Computed values

O$_4$SiV$_2$ (space group Fd-3m) by r2SCAN+U -> maximum on-site magnetic moment 2.14 Bohr magnetons, magnetization 0.00 T, energy by which FM order is favored over the best competing order -350 meV per magnetic atom
GaInTe$_4$Zn (space group I-4), at 600 K by r2SCAN+rVV10 -> κ$_{lat}$ 2.1 W/(m K), phonon thermal conductivity of the isotopically pure crystal 2.1 W/(m K), κ$_{ph}$ with boundary scattering for 100 nm grains 1.4 W/(m K), lattice heat diffusivity 1.6 mm²/s, ρc_v 1.30 MJ/(m³ K), heat-capacity-weighted anharmonic linewidth-to-frequency ratio in percent 2.6
Fe$_8$GaSc$_3$ (space group Cm) by r²SCAN -> length of lattice vector a 8.564 angstrom, cell parameter along the b axis 4.943 angstrom, c 8.549 angstrom
La2Pt3CuSn4 (space group P-4m2), 119Sn Mössbauer spectrum by r²SCAN -> site-averaged isomer shift δ$_{IS}$ (CaSnO$_3$ or SnO$_2$ reference) 1.61 mm/s
Cu$_3$P$_2$Rb$_3$ (space group R-3m) by HSE -> calculated direct band gap 2.12 eV, calculated band gap including spin-orbit coupling 2.12 eV
AgS$_4$SnTi (space group Imma) by r²SCAN -> bulk modulus of elasticity 72.8 GPa
GaHfPt$_2$ (space group P6$_3$/mmc), +1.5% biaxial strain in the (11-20) plane, other dimensions held by HISS -> near-Fermi-level density of states (DOS, window half-width ≈ 0.2 eV) 0.268 states/eV per atom, elastic strain energy 10.73 meV/atom, average in-plane stress (σ$_{xx}$ + σ$_{yy}$)/2 (tensile > 0) 6.560 GPa
F$_2$O$_5$Pa$_2$Rb$_3$ (space group I4/mmm) by r²SCAN -> minimum protactinium–oxygen bond distance d$_{min}$ 2.20 angstrom, minimum protactinium–fluorine bond distance d$_{min}$ 2.36 angstrom, minimum rubidium–fluorine bond distance d$_{min}$ 2.80 angstrom, minimum rubidium–oxygen bond distance d$_{min}$ 3.03 angstrom
Tl2Sr(SeO4)2 (space group R-3m) by r²SCAN -> formation energy relative to the convex hull 0.0 meV/atom, E$_{coh}$ 3.94 eV atom⁻¹, D$_{calc}$ 6.11 g/cm^3, formation energy per atom including spin-orbit coupling -1.317 eV atom⁻¹
BeCdS$_2$ (space group I-42d), N on the S site ($\mathrm{N_{S}}$) by r2SCAN with HSE06 band edges -> number of unpaired spins in charge state +2 1, number of unpaired spins in charge state +1 0.00, number of unpaired spins in charge state 0 1, number of unpaired spins in charge state -1 0.00
orthorhombic InO$_4$V, N on the O site ($\mathrm{N_{O}}$), site 8g at 0.24 0.98 0.25 by r2SCAN with HSE06 band edges -> 300 K emission peak width (FWHM) for capture of a CBM electron by the 0 charge state 0.61 eV
ordered Mg$_{0.5}$Zn$_{0.25}$Cd$_{0.25}$Se$_{0.25}$Te$_{0.75}$ (space group Pm) by DFT-LDA -> calculated bandgap 1.32 eV
Co$_3$CuO$_{16}$P$_4$ (space group Pm) by r2SCAN+U -> formation energy relative to the convex hull 70 meV/atom, D$_{calc}$ 3.76 g/cm^3
GeO$_6$Te$_2$ (space group P2$_1$/c) by GW (G0W0 from r2SCAN) -> calculated direct band gap 6.30 eV, Z(VBM) 0.78, quasiparticle renormalization factor Z at the CBM 0.82, calculated band gap including spin-orbit coupling 6.14 eV, calculated direct gap E$_g$,dir with spin-orbit coupling included 6.23 eV
Ag$_3$F$_3$MoO$_3$ (space group R3) by r²SCAN -> formation energy relative to the convex hull 0.0 meV/atom, E$_{coh}$ 4.12 eV atom⁻¹, D$_{calc}$ 6.28 g/cm^3
D022 Pd$_3$V, -1% biaxial strain in the (001) plane by r²SCAN -> average volume per atom 14.3 Å3/atom [experiment: unstrained Pd3V (I4/mmm): volume 14.34 Å³/atom (diffraction)]
AsGe$_2$Pd$_6$ (space group P-62m) by r²SCAN -> imaginary dielectric function ε$_2$ (interband only) at 0.5 eV 34, imaginary dielectric function ε$_2$ (interband only) at 0.75 eV 26, imaginary dielectric function ε$_2$ (interband only) at 1 eV 25, imaginary dielectric function ε$_2$ (interband only) at 1.25 eV 29, imaginary dielectric function ε$_2$ (interband only) at 1.5 eV 28, imaginary dielectric function ε$_2$ (interband only) at 2 eV 26
cubic SZn, As on the S site ($\mathrm{As_{S}}$) by HSE -> (+2/+1) double donor level above the valence band 0.09 eV, (+2/+1) double donor level below the conduction band 3.28 eV, (+1/0) donor level above the valence band 0.49 eV, (+1/0) donor level below the conduction band 2.88 eV, (0/-1) acceptor level above the valence band 1.13 eV, (0/-1) acceptor level below the conduction band 2.24 eV
PtRhY$_2$ (space group P4/mmm) by r²SCAN -> CIE L* 76, a* (CIELAB colour) 2, b* 16, metric chroma C*$_{ab}$ 16
LuBi2O4I (space group P4/mmm), holes by r2SCAN+SOC -> maximum power factor per unit relaxation time (PF/τ) at 300 K 18 ×10¹⁰ W/(m K² s), maximum power factor per unit relaxation time (PF/τ) at 600 K 34 ×10¹⁰ W/(m K² s), maximum power factor per unit relaxation time (PF/τ) at 900 K 50 ×10¹⁰ W/(m K² s)
Ag2CdSnS4 (space group I-42m), V on Sn's site, in the growth that favours it most by r2SCAN+rVV10 with HSE06 band edges -> E$_{form}$ at the VBM (q = +1) 0.21 eV, E$_{form}$ at the VBM (q = 0) 0.80 eV, E$_{form}$ at the VBM (q = -1) 2.09 eV
Sc3Zr2Cu3 (space group Immm) by r²SCAN -> average volume per atom 18.7 Å3/atom
SrNb6O16 (space group Amm2) by G0W0 from r2SCAN, with spin-orbit coupling where it matters, at 300 K -> conduction-band density of states mass from G₀W₀ 1.11 m0
ordered Cs$_{0.5}$Na$_{0.5}$YSe$_2$ (space group P-6m2) by r²SCAN -> D$_{calc}$ 4.615 g/cm^3, average nearest-neighbor distance ⟨d$_{NN}$⟩ 2.995 angstrom, length of lattice vector a 4.175 angstrom, c 15.48 angstrom, mean distance d$_{avg}$ of the 6 nearest atoms from the Na site 3.095 angstrom